- monoclinic tellurium(IV) oxide (P2_1/c, #14): DFT-HSE06 calculated minimum direct band gap 3.72 eV, volumetric mass density 5.24 g/cc [experiment: TeO2 (alpha-TeO2 (paratellurite), P41212): smallest direct gap 3.79 eV (powder, diffuse reflectance spectroscopy); TeO2 (α (paratellurite), P41212): density 6 g/cm³ (single crystal)]
- Sc2Se2S (C2/m): DFT-HSE06 calculated minimum direct band gap 2.08 eV, volumetric mass density 3.94 g/cc, decomposition energy ΔE_d (compound minus competing phases) 24 meV/atom
- trigonal ScCuAsCl (P-3m1, #164): DFT-HSE06 calculated minimum direct band gap 1.97 eV
- tetragonal NaGaGeO4 (I-4, #82): DFT-HSE06 calculated minimum direct band gap 5.33 eV
- tetragonal NaTlS (P4/nmm, #129): DFT-HSE06 calculated minimum direct band gap 1.90 eV
- BaTa2O6 (P-31m): DFT-HSE06 calculated minimum direct band gap 6.13 eV [experiment: BaTa2O6 (tetragonal, P4/mbm): band gap 3.8 eV]
- rhombohedral SrLaAlSnO6 (R3, #146): DFT-HSE06 calculated minimum direct band gap 5.64 eV, volumetric mass density 6.48 g/cc, decomposition energy ΔE_d (compound minus competing phases) 41 meV/atom
- tetragonal cadmium indium selenide (I-42m, #121): DFT-HSE06 calculated minimum direct band gap 1.66 eV [experiment: CdIn2Se4 (β): smallest direct gap 1.49 eV (300 K, absorption)]
- Sn2P2S6 (Cc): DFT-HSE06 calculated minimum direct band gap 2.98 eV
- orthorhombic BaPb2S3 (Pmmn, #59): r2SCAN+rVV10 calculated minimum direct band gap 1.86 eV
- tetragonal CuInCl2 (I-4m2, #119): DFT-HSE06 calculated minimum direct band gap 2.70 eV
- monoclinic thulium pentaphosphide (P2_1/m, #11): DFT-r2SCAN (remark: 4f levels left out) calculated minimum direct band gap 0.94 eV
- rhombohedral Na4H3(OH) (R3m, #160): DFT-HSE06 calculated minimum direct band gap 5.29 eV
- AgBiSeCl2 (Cmcm): DFT-HSE06 calculated minimum direct band gap 1.96 eV
- K3AgAu2Sb2 (C2/m): DFT-HSE06 calculated minimum direct band gap 1.40 eV
- BaZnO2 (Cmcm): DFT-HSE06 calculated minimum direct band gap 2.86 eV